Calculated properties

crystal  symmetry  system  method  remark  result  experimental value
BP  P-6m2  -  SevenNet-l3i5 (machine-learned potential)  -  cell volume per atom 10.9 Å3/atom  BP (F-43m): volume 11.68 Å³/atom (diffraction)
Al4Ca4Co2Si9  P-3m1  -  r²SCAN  -  cell volume per atom 19.5 Å3/atom  -
AlBAs2  R3m  -2.25% biaxial strain in the (0001) plane, other dimensions held  GGA-PBEsol  doubtful: the gap is so narrow that the bands may be crossed or inverted  theoretical electronic band gap 0.04 eV  -
CaMnO6Tc2  R3  -  r²SCAN+U  -  ΔH_f -2.16 eV per atom  -
Ag  Fm-3m  (001)-plane biaxial strain: +0.75%  GGA-PBEsol  doubtful  density of states N(E) averaged over approximately E_F ± 0.2 eV 0.265 states/eV per atom  -
ordered LuIn0.5Ga0.5O3  P-6m2  -  GGA-PBE  -  hole effective mass (harmonic mean over directions) 1.183 m₀  -
Cl2NbO  C2  -  r²SCAN  -  cell volume per atom 21.4 Å3/atom  -
RbNbO2S  P4mm  -  r²SCAN+rVV10  -  ΔH_f -2.20 eV per atom  -
CoFe3Li2O6  P1  -  r²SCAN+U  -  magnetic moment 0.08 μ_B/atom  -
Ba2FeO6Pb  I4mm  -  r²SCAN  -  cell volume per atom 14.2 Å3/atom  -
CrB-type CaSi  -  -  PET-OMAD-S (machine-learned potential)  -  cell volume per atom 23.0 Å3/atom  volume 24.22 Å³/atom (diffraction)
PRh6Si3Y  P-6m2  -  r²SCAN  -  magnetic moment 0.00 μ_B/atom  -